DFT results

compound	space group	system	theory	remark	result	experiment
Sr2MnNi3Ge4	P-4m2	-	r2SCAN	metallic, and in good metals electrons carry most of the heat	bulk over shear modulus 1.90; longitudinal sound speed 4.75 km/s; transverse sound speed 2.64 km/s; mean sound speed 2.94 km/s; Debye temperature 335 K; minimum lattice thermal conductivity 0.82 W/(m K)	-
MgCuGe	P4/nmm	-	r2SCAN	-	volume 16 Å³/atom	-
LaMgIrZn2	Imm2	-	r2SCAN	-	unscreened plasma energy of free electrons 4.46 eV; least unscreened plasma energy over polarisations 4.14 eV; lowest plasmon 12.83 eV; plasmonic quality −ε1/ε2 at 633 nm 0.46; sunlight absorbed by an opaque piece 35 %; daylight through a 10 nm film 27 %	-
ZnC4O4·2H2O	C2/c	-	HSE06	-	electronic permittivity 2.64; refractive index 1.62; birefringence 0.290; reflectance below the gap 0.057; electronic polarisability 12.8 Å³ per formula unit	-
NiPdGa	Cm	-	r2SCAN	-	electrons per atom (filled shells, Ni 3d) 8.9; band centre from the Fermi level (filled shells, Ni 3d) -1.58 eV; electrons per atom (filled shells, Pd 4d) 9.3; band centre from the Fermi level (filled shells, Pd 4d) -3.70 eV; electrons per atom (filled shells, Ga 4s) 1.2; band centre from the Fermi level (filled shells, Ga 4s) -7.29 eV	-
Y13Co2	P-1	-	r2SCAN	the magnetic order is undecided	largest atomic moment 0.12 μB; magnetisation 0.00 T; size of the spin polarisation at Fermi level 0.00 %; lead of parallel spins over the best other order -1 meV per magnetic atom	-
MoBr3 (molybdenum(III) bromide)	P63/mcm	-	r2SCAN+U+rVV10	-	mean spins with what they induce (Mo) 3 μB	-
CaMgZn	I4mm	-	HSE06	doubtful: it relaxed to a cell whose proportions differ from the given one's by over 8%	volume 25 Å³/atom	-
Am(OH)2Cl	P21/m	-	r2SCAN	-	net moment 0.0 μB/atom	-
ordered Mg0.625Cd0.125Zn0.25O	P4/mmm	-	HSE06	-	volume 10 Å³/atom	-
CsCu2Sc3Te6	C2/m	(20-1) facet, terminated by half a plane of Cs over Te, from the bulk band edges	r2SCAN+rVV10	-	surface ionization energy 3.4 eV	-
La3CuGa10	Pmmm	-	r2SCAN	-	shear modulus 54.5 GPa; Young's modulus 132 GPa; Poisson ratio 0.21; density 6.73 g/cm³; hydrostatic bulk modulus 76.1 GPa; universal anisotropy index 0.23	-
fcc Al (100)/cubic LaMg (100), lattice match 3	-	-	r2SCAN+rVV10	-	work of separation 2.02 J/m²; shortest distance across 3.10 Å; contact potential 1.84 eV	-
Ni2CuSi4	R-3m	-	r2SCAN	metallic, and in good metals electrons carry most of the heat	bulk over shear modulus 2.28; longitudinal sound speed 6.75 km/s; transverse sound speed 3.55 km/s; mean sound speed 3.97 km/s; Debye temperature 501 K; minimum lattice thermal conductivity 1.4 W/(m K)	-
Cu2HgSnTe4	I-42m	-	PET-OMAD-S (machine-learned potential)	-	volume 30 Å³/atom	-
HfTi2Si	Cmcm	-	r2SCAN	-	resistivity times mean free path along worst axis 35.0 ×10⁻¹⁶ Ω m²	-
Ga3NAs2	I-4m2	+1% biaxial strain in the (001) plane	HSE06	-	calculated smallest direct gap 0.341 eV	-
ordered Zr0.5Ti0.5S3	Pm	at 600 K	r2SCAN+rVV10	-	lattice thermal conductivity 3.1 W/(m K); isotopically pure lattice thermal conductivity 3.1 W/(m K); lattice thermal conductivity in 100 nm grains 2.4 W/(m K); lattice thermal diffusivity 1.5 mm²/s; isochoric heat capacity 2.02 MJ/(m³ K); heat capacity weighted anharmonic linewidth percent of frequency 6.5	-
Co3Se4O10Cl2	C2/m	-	r2SCAN+U	-	electrons per atom (filled shells, O 2p) 4.8; band centre from the valence band top (filled shells, O 2p) -3.26 eV	-
Na2LuF6	P1	-	r2SCAN	-	electrons per atom (filled shells, Lu 5d) 1.0; band centre from the valence band top (filled shells, Lu 5d) -2.58 eV; electrons per atom (filled shells, Lu 4f) 14; band centre from the valence band top (filled shells, Lu 4f) -0.36 eV; electrons per atom (filled shells, F 2p) 5.6; band centre from the valence band top (filled shells, F 2p) -1.75 eV	-
Bi2(SO4)3 (dibismuth trisulfate)	R-3	-	r2SCAN	has imaginary modes	most imaginary phonon frequency -15 cm-1; highest phonon frequency 1223 cm-1; highest longitudinal phonon frequency at gamma 1223 cm-1	-
NaC6O2Br4	P21/c	-	r2SCAN+rVV10	-	volume 17 Å³/atom	volume = 17.77 Å³/atom (100 K, diffraction)
Hf4TaN4	I4/m	-	r2SCAN	-	mean Bader basin volume (Hf) 12.2 Å³; mean Bader basin volume (Ta) 17.9 Å³; mean Bader basin volume (N) 11.5 Å³	-
Y3Au2Si3	Cmcm	-	r2SCAN	-	states at the Fermi level per eV per atom of its element (Y 4d) 0.62; states at the Fermi level per eV per atom of its element (Au 5d) 0.083; states at the Fermi level per eV per atom of its element (Si 3p) 0.21	-